## Ta<sub>3</sub>MoMn<sub>2</sub> (P4/mmm)
DFT (r2SCAN) results
d<sub>NN</sub>(Ta–Mn): 2.66 angstrom
d<sub>NN</sub>(Ta–Mo): 2.74 angstrom

## hexagonal gallium(III) phosphide
GW (G0W0 from r²SCAN) results
calculated energy band gap: 2.33 eV
lab value: GaP (P63mc): band gap = 2.19 eV (nanostructure, film, 10 K, photoluminescence excitation)

## AcFe<sub>9</sub>Si<sub>4</sub> (I4/mcm)
DFT (r2SCAN) results
calculated energy band gap: 0.00 eV

## CoAs2O6 (P-31m)
PET-OMat-S (machine-learned potential) results
remark: not the ground state
lowest optical-branch frequency at the BZ center (negative for an imaginary mode): 172.7 cm⁻¹

## Hf<sub>3</sub>CN<sub>2</sub> (P-3m1)
DFT (r2SCAN) results
N(E<sub>F</sub>) including spin-orbit coupling: 0.27 per eV per atom
cohesive energy including spin-orbit coupling: 7.54 eV per atom

## WCrAl (P3m1)
DFT (r2SCAN) results
remark: The state that began with all its spins parallel has lost its moments, and lies 166 meV per spin above this order in r2SCAN, which is far less than parallel spins do in the model. So its spins don't follow the model, and none of these values can be relied on
Néel temperature T<sub>N</sub>: 1870 K
magnetic transition temperature (MFA): 2350 K
Curie–Weiss temperature: -372 K
width of the magnon spectrum: 945 meV
fastest spin-wave speed: 260 km s⁻¹

## NiCuPb<sub>2</sub> (P-3m1)
DFT-PBEsol results
volume per atom: 19.2 A^3/atom

## AgInP<sub>2</sub>Se<sub>6</sub> (P-31c), Se-site vacancy (V<sub>Se</sub>), Δμ at the growth limit of lowest defect ΔH<sub>f</sub>
r²SCAN+rVV10 with HSE06 band edges results
remark: further charges may be stable
ΔH<sub>f</sub> (E<sub>F</sub> = E<sub>VBM</sub> + E<sub>g</sub>/2): 0.61 eV